1. AuPt6As (Fm-3m, #225), on the lattice of Pt6AuSb: WC average DOS within approximately ±0.2 eV of the Fermi level 1.007 states/eV per atom
2. NiZr2P (Amm2, #38): LDA average DOS within approximately ±0.2 eV of the Fermi level 0.801 states/eV per atom, average Fermi velocity 2.662 10⁵ m/s
3. Mo2Zn, (10-10) film, about 12 Å thick ({211} on the underlying cubic axes): LDA (VWN) average DOS within approximately ±0.2 eV of the Fermi level 0.750 states/eV per atom
4. NpCo2Si2 (I4/mmm): LDA (remark: not the ground state) average DOS within approximately ±0.2 eV of the Fermi level 1.938 states/eV per atom, spin polarisation of the electronic states near the Fermi level 68.02 %, highest spin moment of any atom 3.036 Bohr magnetons
5. AgPd3Sc2 (P4mm, #99), -1% biaxial strain in the (001) plane: r²SCAN+rVV10 average DOS within approximately ±0.2 eV of the Fermi level 0.569 states/eV per atom
6. PdTe5 (C2/m, #12): GGA-PBEsol (remark: doubtful: it relaxed to a cell whose proportions differ from the given one's by over 8%) average DOS within approximately ±0.2 eV of the Fermi level 0.286 states/eV per atom
7. SrIr2In2 (I4/mmm): BLYP average DOS within approximately ±0.2 eV of the Fermi level 0.482 states/eV per atom
8. NbC (Fm-3m, #225), on the lattice of HfC: r²SCAN average DOS within approximately ±0.2 eV of the Fermi level 0.401 states/eV per atom, average Fermi velocity 7.628 10⁵ m/s, Hill-averaged shear modulus GH 163.1 GPa, polycrystalline Young's modulus (Hill) 390.0 GPa, elastic stiffness constant C11 442.5 GPa, elastic stiffness constant C12 99.45 GPa; vs experiment: unstrained NbC (Fm-3m): shear modulus 167 GPa (average shear modulus), Young's modulus 488 GPa (room-temperature experiment of Brown et al. 1966); unstrained NbC (rock salt, Fm-3m): C11 620 GPa (single crystal), C12 200 GPa (single crystal)